[HSEsol] chalcopyrite copper aluminum disulfide: calculated bandgap = 3.07 eV [measured: band gap = 3.49 eV (300 K, optical)]
[HSE06 hybrid DFT] ordered Si0.5Ge0.5 in P-6m2, No. 187, (10-10) biaxial strain, ε∥ = -3.6%, ε⊥ = 0: calculated bandgap = 0.53 eV [measured: Si0.5Ge0.5 (alloy, amorphous): optical gap = 1.43 eV (film, hydrogenated a-Si,Ge:H, about 50 at.% Ge, magnetron sputtered, Tauc plot)]
[PBE+D3(BJ)] MgSn3O4 in Pmm2, No. 25: calculated bandgap = 0.42 eV
[DD-r2SCANH with spin-orbit coupling] Cs2AsF5 in I4mm: calculated bandgap = 8.82 eV
[DFT (PBE)] UScAl4 in F-43m, No. 216: calculated bandgap = 0.00 eV
[DD-r2SCANH with spin-orbit coupling] Cu2AlRhO4 in P2/m: calculated bandgap = 2.41 eV
[HSE06 hybrid DFT] CsSnI3 (cesium tin iodide) in Cmmm, No. 65: calculated bandgap = 1.55 eV
[HSE06 hybrid DFT] Ca2MgAsN in Ima2, No. 46: calculated bandgap = 1.73 eV
[HSE06@PBE] LaBr3 in P63/m, on the lattice of LaCl3: calculated bandgap = 4.74 eV [measured: LaBr3 (phase not stated): band gap = 5.9 eV (10 K, Ce-doped, approximate determination, VUV luminescence excitation)]
[r2SCAN meta-GGA] RbCuF4 in I4/mcm, No. 140: calculated bandgap = 1.27 eV
[HSE06 hybrid DFT] MgBe2BP3O12 in C2, No. 5: calculated bandgap = 7.91 eV
[HSE06 hybrid DFT] AgSbSe2 (silver antimony selenide) in R-3m, No. 166: calculated bandgap = 0.25 eV [measured: AgSbSe2 (Fm-3m): band gap = 0.58 eV (298 K)]
[r2SCAN+U] Tl2MnO3 in P21/m: calculated bandgap = 1.59 eV
[revPBE] alpha-Ti in P63/mmc, +3% biaxial strain in the (0001) plane: calculated bandgap = 0.00 eV [measured: unstrained Ti (P63/mmc): band gap = 0 eV (a metal, no gap)]
[DD-r2SCANH with spin-orbit coupling] chalcopyrite silver gallium sulfide: calculated bandgap = 2.65 eV [measured: band gap = 2.7 eV]
[HSE06@PBE] ordered Ga0.5Al0.5N(11-20) surface in P3m1, No. 156, 6.3 Å thin film: calculated bandgap = 3.52 eV
[DFT-LDA] KF (potassium fluoride) in Fm-3m, No. 225, at 3 GPa: calculated bandgap = 6.43 eV [measured: KF (Fm-3m) at ambient pressure: band gap = 10.9 eV]
[revPBE+D3(BJ)] α-gallium nitride, with the lattice vectors of AlN: calculated bandgap = 2.53 eV [measured: unstrained GaN (wurtzite, P63mc): band gap = 3.4 eV (optical)]
[HSE06 hybrid DFT] Si (silicon) in P6222, No. 180: calculated bandgap = 0.23 eV [measured: Si (adamantine, Fd-3m): band gap = 1.12 eV (300 K)]
[r2SCAN+rVV10] Hf2In5 in P4/mbm: calculated bandgap = 0.00 eV
[HSE06+D3(BJ)] SrMg2N2 in P-3m1, No. 164, under biaxial strain of -0.8% in the (0001) plane: calculated bandgap = 3.02 eV
[GW (G0W0@PBE)] zinc-blende boron phosphide in F-43m, No. 216, uniaxial strain ε = -0.5% along [110]: calculated bandgap = 1.86 eV [measured: unstrained BP (F-43m): band gap = 2.0 eV (298 K)]
[HSE06 hybrid DFT] LiNbO3-type PbZnO3: calculated bandgap = 1.18 eV
[HSE06 hybrid DFT] NaSrIrH6 in F-43m, No. 216: calculated bandgap = 4.75 eV
[GW (G0W0@PBEsol)] layered LiRhO2: calculated bandgap = 2.55 eV
[DFT (PBE)] LiFe2Ga4 in I4/mmm: calculated bandgap = 0.00 eV
[HSE06 hybrid DFT] LaB2N3 in Cmc21, No. 36: calculated bandgap = 2.70 eV
[HSE06 hybrid DFT] TlNO3 (thallium(I) nitrate) in R3m, No. 160: calculated bandgap = 4.50 eV
[HSE06@PBE] α-KHF2 in I4/mcm, at 4 GPa: calculated bandgap = 9.90 eV
[r2SCAN+U] KBaFe2O6 in R-3m, No. 166: calculated bandgap = 0.67 eV
[DFT (PBEsol)] löllingite (iron diarsenide), uniaxial strain ε = -1.5% along [100]: calculated bandgap = 0.26 eV [measured: unstrained FeAs2 (Pnnm): band gap = 0.22 eV]
[HSE06@PBE] wurtzite MgSe in P63mc: calculated bandgap = 3.56 eV [measured: MgSe (zinc blende, F-43m): band gap = 4.05 eV (300 K)]